bixbyite lutetium(III) oxide, temperature: 300 | r2SCAN | κL along c at room temperature (r2SCAN-BTE): 13.79 W/(m·K) [lab value: thermal conductivity = 12.2 W/(m K) (bixbyite, 298 K, undoped)]
Mg8CuAg7Sb8 [C2], temperature: 300 | r2SCAN+rVV10 | κL along c at room temperature (r2SCAN-BTE): 0.58 W/(m·K)
zinc-blende BeSe [F-43m], temperature: 300 | r2SCAN+rVV10 | κL along c at room temperature (r2SCAN-BTE): 105.32 W/(m·K)
KTaO3 [Pm-3m], temperature: 300 | r2SCAN | κL along c at room temperature (r2SCAN-BTE): 9.43 W/(m·K) [lab value: thermal conductivity = 13.4 W/(m K) (300 K, 3-omega)]
HgAsP [Pna21], temperature: 300 | r2SCAN | κL along c at room temperature (r2SCAN-BTE): 1.36 W/(m·K)
K2SiN2 [Ibam], temperature: 300 | r2SCAN | κL along c at room temperature (r2SCAN-BTE): 18.02 W/(m·K)
Zn2CaAs2 [P-3m1, #164], temperature: 300 | r2SCAN | κL along c at room temperature (r2SCAN-BTE): 3.33 W/(m·K)